DFT results

* CaBiOBr2F (P4/nmm): a hybrid's calculation of manganese's light (HSE06 ΔSCF on r2SCAN+U's structure, scaled to measurement) Eem(Mn²⁺) 2.14 eV
* AgZn3GaS5 (C222_1): a hybrid's calculation of manganese's light (HSE06 ΔSCF on r2SCAN+U's structure, scaled to measurement) Eem(Mn²⁺) 2.079 eV
* MgGa2GeN4 (I-42m): a hybrid's calculation of manganese's light (HSE06 ΔSCF on r2SCAN+U's structure, scaled to measurement) Eem(Mn²⁺) 2.014 eV
* Mg2B2O5 (P21/c): a hybrid's calculation of manganese's light (HSE06 ΔSCF on r2SCAN+U's structure, scaled to measurement) Eem(Mn²⁺) 1.94 eV
* SrSc2O4 (strontium scandate) (Cmcm): a hybrid's calculation of manganese's light (HSE06 ΔSCF on r2SCAN+U's structure, scaled to measurement) Eem(Mn²⁺) 1.64 eV
* K2SrBr4 (Pbam), ion: Mn2+, site: Sr: a hybrid's calculation of manganese's light (HSE06 ΔSCF on r2SCAN+U's structure, scaled to measurement) Eem(Mn²⁺) 2.1 eV
* Ca3Mg5F16 (P2_1/c): a hybrid's calculation of manganese's light (HSE06 ΔSCF on r2SCAN+U's structure, scaled to measurement) Eem(Mn²⁺) 2.17 eV
* Mg2ZnO3 (Cmc2_1): a hybrid's calculation of manganese's light (HSE06 ΔSCF on r2SCAN+U's structure, scaled to measurement) Eem(Mn²⁺) 2.33 eV